When C on O's site in NaPO3 (space group P-1) (site 2i at 0.13 0.91 0.24, in the growth that favours it most) is calculated with r2SCAN with HSE06 band edges, the formation energy with Fermi level at valence band top (charge +1) is 1.70 eV, the formation energy with Fermi level at valence band top (charge 0) is 3.76 eV, the formation energy with Fermi level at valence band top (charge -1) is 7.53 eV and the formation energy with Fermi level at valence band top (charge -2) is 13.10 eV.

When hexagonal Sr2B (space group P63/mmc) is calculated with DFT (r2SCAN), the volume is 38 Å³/atom.

We ran DFT (r2SCAN) on hexagonal Ca2IrZn3 (space group P63/mmc) and found that its shear modulus is 33.2 GPa, its Young's modulus is 86.8 GPa, its Poisson ratio is 0.31, its density is 7.00 g/cm³, its hydrostatic bulk modulus is 73.9 GPa and its universal anisotropy index is 0.31.

We ran DFT (r2SCAN) on a (01-11) slab of trigonal CaBe2P2 (space group P-3m1) and found that its surface ionization energy is 3.9 eV.

When a Mg2GeO4(110)/Cu2O(110) stack, fit 2 is calculated with r2SCAN+rVV10 with HSE06 band edges, the valence offset (film less substrate) is -2.41 eV and the conduction offset (film less substrate) is 0.884 eV.

When Li3Nb3Mo4B20 (space group Immm) is calculated with DFT (r2SCAN), the shear modulus is 233 GPa and the Young's modulus is 541 GPa.

When ZnMnGe2O6 (space group C2/c) is calculated with r2SCAN+U, the energy above hull is 21 meV/atom and the density is 4.87 g/cm³.

We ran r2SCAN+rVV10 on monoclinic Sn2SeS3 (space group Pm) and found that its energy above hull is 6 meV/atom, its cohesive energy is 3.64 eV/atom, its density is 4.77 g/cm³ and its formation energy with spin-orbit coupling is -0.490 eV/atom.

When hexagonal TiMoP (space group P-62m) is calculated with DFT (r2SCAN), the resistivity times mean free path along worst axis is 41.1 ×10⁻¹⁶ Ω m².

We ran r2SCAN+rVV10 on a neutral tellurium vacancy (V_Te) in 1T-zirconium(IV) telluride (Te-rich) and found that its unrelaxed formation energy is 3.35 eV and its change of net moment is 0.0 μB.

We ran r2SCAN+U on rhombohedral MnAl2Sb2(PO4)6 (space group R-3) and found that its shear modulus is 56.2 GPa, its Young's modulus is 140 GPa, its Poisson ratio is 0.24, its density is 3.61 g/cm³, its hydrostatic bulk modulus is 86.7 GPa and its universal anisotropy index is 0.89.

When trigonal PrAl3Br12 (space group P3121) is calculated with r2SCAN+rVV10 (remark: 4f levels left out), the theoretical least direct gap is 3.81 eV.

When tetragonal Ba2MgAl7 (space group P-4m2) is calculated with DFT (r2SCAN), the colour CIELAB (L*) is 82, the colour CIELAB (a*) is 1, the colour CIELAB (b*) is -3 and the colour CIELAB (C*) is 3.

We ran hybrid DFT (HSE06) on triclinic Cu4In3AlSe8 (space group P1) and found that its theoretical band gap is 1.1 eV. Experimentally, CuIn0.75Al0.25Se2 (alloy, I-42d) has a band gap of 1.25 eV (film, long-wavelength edge of solar-cell quantum efficiency).

When orthorhombic Na2MgCoF7 (space group Imma) is calculated with r2SCAN+U, the volume is 12 Å³/atom.

When tetragonal LaY2Al3 (space group P4/mmm) is calculated with DFT (r2SCAN), the resistivity times mean free path along worst axis is 39.8 ×10⁻¹⁶ Ω m².

When tetragonal Mg2CuSn (space group P4/mmm) is calculated with vdW-DF3-opt2, the energy of formation is -0.1 eV/atom.

When orthorhombic SbB3N4 (space group Amm2) is calculated with GFN1-xTB (tight binding) (remark: without LO-TO splitting), the top optical phonon is 1619 cm-1.

When tetragonal YIrAl4Si2 (space group P4/mmm) is calculated with PET-OMAD-S (machine-learned potential), the energy of formation is -0.6 eV/atom.

We ran DFT (r2SCAN) on cubic Cr3GaC (space group Pm-3m) and found that its log moment slope with log volume is 1.33 and its hydrostatic bulk modulus is 146 GPa.

When trigonal LaRhSbO6 (space group P312) is calculated with DFT (r2SCAN), the mean electron mass is 7.20 m_e.

We ran HSE06+D3 on rhombohedral K4ZnAs2 (space group R-3m) and found that its theoretical band gap is 1.5 eV.

We ran DFT (r2SCAN) on hexagonal Mn2InC (space group P63/mmc) and found that its electrons per atom (filled shells, Mn 3d) is 5.6, its band centre from the Fermi level (filled shells, Mn 3d) is -2.90 eV, its electrons per atom (filled shells, In 5s) is 1.1, its band centre from the Fermi level (filled shells, In 5s) is -6.36 eV, its electrons per atom (filled shells, In 5p) is 2.4 and its band centre from the Fermi level (filled shells, In 5p) is -4.01 eV.

When AgCuF3 (space group P63/mmc) is calculated with r2SCAN+U, the electrons per atom (filled shells, Ag 4d) is 9.9, the band centre from the valence band top (filled shells, Ag 4d) is -0.76 eV, the electrons per atom (filled shells, Cu 3d) is 9.1, the band centre from the valence band top (filled shells, Cu 3d) is -4.16 eV, the electrons per atom (filled shells, F 2p) is 5.7 and the band centre from the valence band top (filled shells, F 2p) is -4.34 eV.

When orthorhombic NbAt2Cl2 (space group Immm) is calculated with r2SCAN+rVV10, the energy of formation is -1.0 eV/atom.

We ran DFT (r2SCAN) on ilmenite-type zinc metatitanate (+0.75% uniaxial strain parallel to [0001]) and found that its lattice constant a is 5.063 Å, its lattice constant c is 13.98 Å, its density is 5.177 g/cm³, its mean distance to the nearest neighbour is 1.901 Å, its shortest distance from Ti to its first shell of neighbours is 1.870 Å and its longest distance from Ti to its first shell of neighbours is 2.090 Å. When unstrained ZnTiO3 (R-3) is measured, the density is 5.16 g/cm³. When unstrained ZnTiO3 (ilmenite, R-3) is measured, a = 5.079, c = 13.927 Å.

When a substitutional copper impurity at the iron site (Cu_Fe) in hexagonal FeCo5 (space group P-62m) (substitution level 1/6) is calculated with DFT (r2SCAN), the lattice constant a is 4.288 Å, the lattice constant c is 4.072 Å, the mean distance from the doped site to its 12 nearest neighbours is 2.468 Å and the change in volume per atom is 0.141 %.

We ran r2SCAN+rVV10 on monoclinic W2As4Te3Se (space group Pm) and found that its energy of formation is -0.1 eV/atom.

We ran r2SCAN+D4 on trigonal SbS (space group P-3m1) and found that its volume is 26 Å³/atom.

We ran r2SCAN + spin-orbit coupling on tetragonal Ti2CrMn5B2 (space group P4/mbm) and found that its orbital moments (spins along c, Ti) is -0.009 μB, its orbital moments (spins along c, Cr) is -0.015 μB and its orbital moments (spins along a, Ti) is -0.008 μB.

We ran r2SCAN+rVV10 and r2SCAN on orthorhombic iodine oxide trifluoride (space group P212121) and found that its largest shear thickness coupling k2 is 4.0 %, its largest clamped film e31f is 0.31 C/m² and its largest harvesting figure is 1.0 GPa.

We ran r2SCAN+rVV10 on tetragonal Cu2FeInTe4 (space group I-4) and found that its energy of formation is -0.2 eV/atom.